Calculated properties

crystal	space group	system	theory	theoretical minimum direct band gap [eV]	measured
monoclinic ordered In0.25Al0.25Ga0.5P	Cm, no. 8	(010) surface, 9.9 Å film	PBE+D3(BJ)	1.738	-
rhombohedral aluminum hydride	R-3c, no. 167	at 15 GPa	LDA (VWN)	3.235	AlH3 (R-3c) at ambient pressure: optical gap = 3.72 eV (powder, UV-vis diffuse reflectance absorption edge)
calcite-type nickel carbonate	-	+1% biaxial strain in the (0001) plane	WC	1.547	-
orthorhombic silver thiophosphate	Pmn2_1, no. 31	+1.2% biaxial strain in the (001) plane	r2SCAN	1.566	unstrained Ag3PS4 (Pmn21): band gap = 2.43 eV (powder, diffuse reflectance)
Li2O	Fm-3m	-	WC	5.317	-
corundum-type indium oxide	-	(0001) surface, 4.9 Å film	GLLB-SC	3.228	bulk In2O3 (Ia-3): band gap = 2.6 eV
zincblende gallium arsenide	-	+1.5% biaxial strain in the (111) plane	HSE06@PBE	0.730	unstrained GaAs (F-43m): band gap = 1.42 eV (300 K)
zinc-blende CdSe	F-43m	+1.6% biaxial strain in the (111) plane	PBEsol	0.367	unstrained CdSe (sphalerite, F-43m): band gap = 1.7 eV (300 K, direct)